DFT results

compound  symmetry  case  method  remark  result  measured
monoclinic Mg2Ge2AsP3  #5  -  r2SCAN  -  directional harmonic mean hole mass ⟨1/mh*⟩⁻¹ 0.284 m0; G_Hill 33.80 GPa; polycrystalline Young's modulus (Hill) 87.14 GPa; ω_max(Γ) of the simulation cell 383.9 cm-1; enthalpy of mixing ΔH_mix from the I-42d end members MgGeP2 and MgGeAs2 2.484 meV per atom; VRH Poisson's ratio 0.289  -
AgSO3  P21/c  -  r2SCAN with spin–orbit coupling  -  valence-band spin splitting 0.00 meV; linear-in-k valence-band spin-splitting parameter 0.00 eV Å; spin-orbit-induced spin splitting in the conduction band 0.00 meV; coefficient α of the linear-in-k spin splitting in the conduction band 0.00 eV Å  -
tetragonal Mg2SiSe4  #121  -  r2SCAN+rVV10 and r2SCAN  -  maximum TSM electromechanical coupling k² 5.1 %; highest transverse thin-film piezoelectric coefficient e31,f 0.30 C m⁻²; highest figure of merit for piezoelectric energy harvesting 1.4 GPa  -
rock salt-type MgO(001)–Ni(001) interface  -  -  r2SCAN+rVV10  -  equilibrium interfacial distance d0 2.35 Å  -
RbErS2(10-11)/MgGeP2(110)  -  -  r2SCAN+rVV10  -  interface separation energy 0.47 J/m^2; shortest nearest-neighbor distance across the interface 2.30 Å; interface dipole Δ -1.83 eV  -
tetragonal Zn2AuBaP  #107  -  r2SCAN  -  absolute value of the nuclear quadrupole coupling constant of zinc 8.05 MHz; highest ν_NQR(Zn) 2.37 MHz; zz component of the P electric-field-gradient tensor in its principal axis system 2.49 ×10²¹ V/m²; phosphorus electric field gradient (EFG) asymmetry parameter 0.00  -
a-AsTeSe (atomic ratio As:Te:Se = 5:49:46)  -  -  r2SCAN+rVV10  a learned potential made the glass  harmonic heat capacity at 500 K 0.240 J/(g K); harmonic heat capacity at 600 K 0.241 J/(g K)  -
orthorhombic Ga6Fe6Tm  #71  -  r2SCAN  4f moments left out  slope of ln(magnetic moment) vs. ln(volume) 1.13; bulk modulus 126 GPa  -
orthorhombic ZrCuNaS3  #63  Mg dopant on a Cu site, at the defect's most favorable μ limit  r2SCAN with HSE06 band edges  further charges may be stable  E_form (EF at midgap) 0.86 eV  -
tetragonal Al2Zn2Pr  #139  -  r2SCAN  -  wavelength of the reflectance dip 530 nm; reflectance at the dip minimum 55 %  -
wurtzite-derived Mg2PN3  -  Cu interstitial  HSE06  -  (+2/+1) defect level above the top of the valence band 0.72 eV; (+2/+1) defect level below the bottom of the conduction band 4.35 eV  -
alpha-FeNaO2  -  -  r2SCAN  -  maximum atomic magnetic moment μ_max 3.90 μ_B; magnetisation μ0M 0.00 T; energy gain of the FM state over the most stable alternative spin configuration -18 meV per magnetic atom  saturation moment per atom = 1.25 μB (in a saturating field, pulsed-field magnetization to 25 T); FeNaO2 (β, Pna21): ordered moment = 4.2 μB (for Fe, 290 K)
monoclinic RuPtSr2O6  #12  -  r2SCAN  -  number of electrons in occupied 5d states per Pt atom 7.7; EF-referenced center of mass of the occupied Pt 5d partial DOS -4.52 eV; number of electrons in occupied 4d states per Ru atom 5.8; EF-referenced center of mass of the occupied Ru 4d partial DOS -4.25 eV; number of electrons in occupied 2p states per O atom 5.0; EF-referenced center of mass of the occupied O 2p partial DOS -4.13 eV  -
triclinic C30H22Cl6N6Pd  #2  -  r2SCAN with spin–orbit coupling  -  valence-band spin splitting 0.00 meV; linear-in-k valence-band spin-splitting parameter 0.00 eV Å; spin-orbit-induced spin splitting in the conduction band 0.00 meV; coefficient α of the linear-in-k spin splitting in the conduction band 0.00 eV Å  -
trigonal NbTaMgO6  #163  -  r2SCAN  -  energy above the convex hull 99 meV per atom; cohesive energy (E_coh) 6.65 eV per atom; D_calc 6.25 g/cm³; formation enthalpy with spin-orbit coupling -2.967 eV per atom  -
triclinic C6H18Cl4N2Pd  #2  -  HSE06  -  calculated minimum direct band gap 2.87 eV; calculated Eg (with SOC) 2.81 eV  -